{"formula": "potassium nonahydridorhenate", "sg": "P-62m, No. 189", "xc": "DFT (r2SCAN)", "remark": "signs depend on the cell's orientation", "d11 [pC/N]": 8.4}
{"formula": "YbMg2Bi2", "sg": "P-3m1, No. 164", "xc": "DFT (r2SCAN)", "computed band-gap energy [eV]": 0.06, "measured": "band gap 0.3 eV (powder, thermal gap from Arrhenius fit of intrinsic resistivity)"}
{"formula": "FeIr3", "sg": "Imm2, No. 44", "xc": "r2SCAN with spin–orbit coupling", "MAE per unit volume [MJ/m³]": 5.74, "magnetic anisotropy energy (MAE) [meV per magnetic atom]": 2.0}
{"formula": "lithium iron nitride", "sg": "Ibam, No. 72", "xc": "DFT (r2SCAN)", "mean local plus induced spin moment per Fe atom [μB]": 3.81}
{"formula": "V2NbMoC3", "sg": "R3m, No. 160", "xc": "DFT (PBEsol)", "softest optical mode frequency at q = 0 (negative if unstable) [1/cm]": 95.39, "300 K lattice-scattering resistivity in the basal plane [micro-ohm cm]": 44.14, "c-axis ρe-ph at 300 K [micro-ohm cm]": 82.58, "λ": 0.429, "mean free path of electrons at 300 K [nm]": 3.185}
{"formula": "Ca3Ni8Pd", "sg": "R-3m", "xc": "DFT (r2SCAN)", "remark": "metallic, and in good metals electrons carry most of the heat", "B/G": 2.23, "longitudinal sound velocity vL [km s⁻¹]": 5.28, "shear sound velocity [km s⁻¹]": 2.79, "mean acoustic wave velocity [km s⁻¹]": 3.12, "Debye characteristic temperature [K]": 380, "minimum lattice contribution to the thermal conductivity [W/(m·K)]": 1.0}
{"formula": "C6H4Br2ClN", "sg": "P21/c, No. 14", "xc": "r2SCAN+rVV10", "energy above the ground-state hull [meV per atom]": 262, "cohesive energy of the solid [eV/atom]": 4.66, "crystallographic density Dx [g/cm³]": 2.51}
{"formula": "KY(CN2)2", "sg": "Pbcn", "xc": "DFT (r2SCAN)", "nearest-neighbour C–N distance [Å]": 1.21, "nearest-neighbour Y–N distance [Å]": 2.33, "nearest-neighbour K–N distance [Å]": 2.86}